{"compound": "Ba3Ge4", "space_group": "Cmmm, orthorhombic", "method": "r2SCAN meta-GGA", "average volume per atom [A^3/atom]": 31.6, "experiment": "volume 31.12 Å³/atom (diffraction)"}
{"compound": "LaSbS2F2", "space_group": "Pmn21, orthorhombic", "method": "r2SCAN meta-GGA", "average volume per atom [A^3/atom]": 19.9}
{"compound": "NbWPtCu", "space_group": "Pmm2, orthorhombic", "method": "MACE-MPA-0 (machine-learned potential)", "average volume per atom [A^3/atom]": 15.2}
{"compound": "Ta5Mo", "space_group": "P4/mmm, tetragonal", "method": "BLYP", "average volume per atom [A^3/atom]": 18.4}
{"compound": "Sn2ClF3", "space_group": "P213, cubic", "method": "r2SCAN meta-GGA", "average volume per atom [A^3/atom]": 20.0, "experiment": "Sn2ClF3 (P212121): volume 20.39 Å³/atom (diffraction)"}
{"compound": "BaAl2H8 (barium tetrahydroaluminate)", "space_group": "R-3m, rhombohedral", "method": "r2SCAN meta-GGA", "average volume per atom [A^3/atom]": 13.2}
{"compound": "MnPt4Ni3", "space_group": "I4/mmm", "method": "DFT (PBEsol)", "average volume per atom [A^3/atom]": 13.0}
{"compound": "Pb7Sn3", "space_group": "C2/m, monoclinic", "method": "BEEF-vdW", "average volume per atom [A^3/atom]": 31.9}